What is the first ionization potential of Ir? It is 8.97 eV. The measured first ionization potential of Pt is 8.96 eV.